Simulation summary

Calculations on YAsO4 [I41/amd] with r2SCAN meta-GGA yield a volume per atom of 11 A^3/atom. In experiments on it, the volume is 12.40 Å³/atom (diffraction).